Calculated properties

Task: estimate the HSE06 hybrid DFT result for Sr incorporated on the Mg sublattice in wurtzite-stannite MgCu2SiS4 (substituted fraction x = 1/4).
Answer: calculated widest gap near the Fermi level 3.066 eV and calculated gap between filled and empty levels 3.066 eV
Experimentally, undoped MgCu2SiS4 (Pmn21) has a band gap of 3.2 eV (powder, UV/Vis/NIR diffuse reflectance).

Task: estimate the r2SCAN meta-GGA result for Ca5Ga2Sn5 [C2/m].
Answer: reflectance (450 nm) 55 %, reflectance (550 nm) 56 %, reflectance (633 nm) 57 % and reflectance (650 nm) 57 %

Task: estimate the r2SCAN+U result for the potassium thallium molybdenum fluoride K2TlMoF6 [P2_1/c].
Answer: effective density of valence states at 300 K 2.1e+20 per cm³, distance to the next valence band of its spin 0.00 eV and distance to the valence top of the other spin 1.74 eV

Q: What does r2SCAN meta-GGA give for the Pd-Sn compound PdSn2 [Pnnm]?
A: The energy of formation is -0.30 eV per atom.
Experimentally, PdSn2 (I41/acd) has a formation enthalpy of -150 kJ/mol (at 300 K, by direct drop calorimetry).

Q: What does HSE06 hybrid DFT give for the (010) facet of magnesium rhodium silicide MgRhSi2 [Cmcm] (8.9-Å-thick slab)?
A: The density of states within about 0.2 eV of the Fermi level is 0.269 states/eV per atom.

Q: What does HSE06 hybrid DFT give for ZnN6 [C2] (+2.4% biaxial strain in the (010) plane) (remark: doubtful)?
A: The mean electron mass is 1.40 electron masses.

Q: What does r2SCAN meta-GGA give for NaSe [P-1] (remark: without LO-TO splitting)?
A: The top optical phonon is 244 cm⁻¹.

Q: What does r2SCAN meta-GGA give for the barium silver platinum oxide Ba2AgPtO6 [I4/m]?
A: The mean phonon frequency is 250 cm-1, the Debye temperature of the mean phonon frequency is 480 K, the widest phonon gap is 32 cm-1, the zero point energy is 46.5 meV/atom and the isochoric specific heat at 298 K is 0.318 J/(g K).

Task: estimate the r2SCAN meta-GGA result for tetragonal YSF (300 K).
Answer: frequency below which heat is carried (50%) 90 cm-1 and frequency below which heat is carried (90%) 235 cm-1

Task: estimate the r2SCAN meta-GGA result for Y4Au3Al [Pmm2].
Answer: plasma frequency 2.93 eV, rms Fermi velocity 3.36 ×10⁵ m/s, resistivity times mean free path 21.1 ×10⁻¹⁶ Ω m², lowest plasma frequency 1.67 eV, highest plasma frequency 4.08 eV and resistivity times mean free path along best axis 11.4 ×10⁻¹⁶ Ω m²

Task: estimate the r2SCAN meta-GGA result for Sc4ZrN4 [C2/m].
Answer: volume 13.0 Å³ per atom

Task: estimate the r2SCAN+rVV10 result for Ca3AsP2 [P-62m].
Answer: bulk modulus 56 GPa

Task: estimate the r2SCAN meta-GGA result for rocksalt PbTe [Fm-3m].
Answer: longitudinal speed of sound 3.11 km/s, transverse speed of sound 1.82 km/s and Debye temperature 176 K
In experiments on PbTe (Fm-3m), the longitudinal speed of sound is 2910 m/s (rock-salt, ultrasonic), the transverse speed of sound is 1610 m/s (rock-salt, ultrasonic) and the Debye temperature is 130 K (rock salt, 300 K).

Q: What does r2SCAN meta-GGA give for As on C's site next to Si on C's site in C [Fd-3m]?
A: The metastable transition level above valence band (+1/0) is 4.12 eV and the metastable transition level above valence band (0/-1) is 3.78 eV.

Task: estimate the MACE-MPA-0 (machine-learned potential) result for CaCdAsH [P6_3mc] (+1% uniaxial deformation along [11-20]).
Answer: volume 20.7 Å³ per atom

Q: What does r2SCAN+rVV10 give for C13H16FN5O2S2 [P-1]?
A: The volume is 9.6 Å³ per atom.

Task: estimate the DFT (PBEsol) result for Ca2TlInBr5Cl [P1].
Answer: volume 33.0 Å³ per atom

Task: estimate the r2SCAN with HSE06 band edges result for Si on B's site in H-LaBO3 [P21/m].
Answer: emission width at 300 K (hole capture at charge -1) 0.78 eV

Q: What does r2SCAN meta-GGA give for the Sc-Co-Zn-In compound Sc3Co2ZnIn3 [P-6]?
A: The electrons per atom (filled shells, Sc 3d) is 1.9, the band centre from the Fermi level (filled shells, Sc 3d) is -1.62 eV, the electrons per atom (filled shells, Co 3d) is 7.9, the band centre from the Fermi level (filled shells, Co 3d) is -1.57 eV, the electrons per atom (filled shells, Zn 3d) is 9.9 and the band centre from the Fermi level (filled shells, Zn 3d) is -7.35 eV.

Q: What does r2SCAN+U give for NaMnAsO4 [Pnma]?
A: The mean electron mass is 0.44 electron masses.

Task: estimate the r2SCAN meta-GGA result for the barium bismuth oxide Ba3BiO6 [R-3].
Answer: energy of formation -2.12 eV per atom

Q: What does DFT-LDA give for the manganese platinum selenide MnPtSe4 [C2/m]?
A: The energy of formation is -0.36 eV per atom.

Task: estimate the r2SCAN meta-GGA result for the lanthanum lutetium scandium oxide La2LuScO6 [P-6m2].
Answer: energy of formation -3.51 eV per atom

Q: What does HSE06 hybrid DFT give for the Ta-Ni compound TaNi2 [Cmmm] (in the unit cell of TaRh2)?
A: The lowest optical phonon at the zone centre (negative if imaginary) is -105.2 cm⁻¹.

Q: What does OFR2 give for the (001) facet of Pd-Au-Sn compound Pd3AuSn [C2/c] (4.6-Å-thick slab)?
A: The density of states within about 0.2 eV of the Fermi level is 0.407 states/eV per atom.

Q: What does r2SCAN meta-GGA give for gallogermanate bromide sodalite (Na4Ga3Ge3O12Br)?
A: The bulk over shear modulus is 2.76, the longitudinal sound speed is 4.97 km/s, the transverse sound speed is 2.45 km/s, the mean sound speed is 2.75 km/s, the Debye temperature is 320 K and the minimum lattice thermal conductivity is 0.84 W/(m K).

Q: What does r2SCAN+rVV10 give for the rubidium magnesium chloride RbMgCl3 [P6_3/mmc]?
A: The electrons per atom (filled shells, Rb 4p) is 6.0, the band centre from the valence band top (filled shells, Rb 4p) is -8.62 eV, the electrons per atom (filled shells, Cl 3p) is 5.8 and the band centre from the valence band top (filled shells, Cl 3p) is -1.42 eV.

Q: What does PET-MAD-S 1.6 (machine-learned potential) give for Nb3MoCN2 [Imm2]?
A: The energy of formation is -0.82 eV per atom.

Task: estimate the r2SCAN+rVV10 result for Y6Pt2Te3Se [C2/m].
Answer: states at the Fermi level per eV per atom of its element (Y 4d) 0.70, states at the Fermi level per eV per atom of its element (Pt 5d) 0.062, states at the Fermi level per eV per atom of its element (Te 5s) 0.006, states at the Fermi level per eV per atom of its element (Te 5p) 0.11 and states at the Fermi level per eV per atom of its element (Se 4p) 0.049

Task: estimate the MACE-MPA-0 (machine-learned potential) result for the Hf-Ru-Au compound Hf3Ru2Au [P4/mmm] (remark: without LO-TO splitting).
Answer: top optical phonon 169 cm⁻¹

Task: estimate the r2SCAN meta-GGA result for Sr2CuZn3Sn4 [P-4m2].
Answer: quadrupole coupling size (Cu) 7.41 MHz and highest NQR line (Cu) 3.71 MHz

Q: What does r2SCAN meta-GGA give for the thallium scandium molybdenum oxide TlScMo2O8 [P-3m1]?
A: The static permittivity is 11.4.